According to r2SCAN with the coupling to phonons, C49 titanium disilicide (spin-orbit: if heavy) has a Sommerfeld coefficient γ in r2SCAN, with any correction for spin-orbit coupling of 2.16 mJ/(mol K²). In the lab, TiSi2 (face-centred orthorhombic, Fddd) shows a Sommerfeld coefficient of 3.36 mJ/(mol K²) (single crystal, low-temperature heat capacity). At the Eliashberg theory (on r2SCAN's linear response, with PBEsol's spin-orbit correction) level, palladium ditelluride (P-3m1, #164) shows a Sommerfeld coefficient γ in r2SCAN, with any correction for spin-orbit coupling of 5.42 mJ/(mol K²), a superconducting temperature by anisotropic Eliashberg theory in r2SCAN, with any correction for spin-orbit coupling of 1.4 K, an electron-phonon coupling λ of 0.55, a superconducting temperature by isotropic Eliashberg theory in r2SCAN, with any correction for spin-orbit coupling of 1.1 K, a spread of the superconducting gap over the Fermi surface in r2SCAN, with any correction for spin-orbit coupling of 65 % and a London penetration depth without defects in r2SCAN, with any correction for spin-orbit coupling of 50 nm. Experimentally, it has a Sommerfeld coefficient of 6 mJ/(mol K²) (from 0.4 to 3 K, from the normal state's heat capacity, on a single crystal) and an electron–phonon coupling constant of 0.59 (polycrystal, by McMillan's formula, McMillan formula with mu* = 0.13).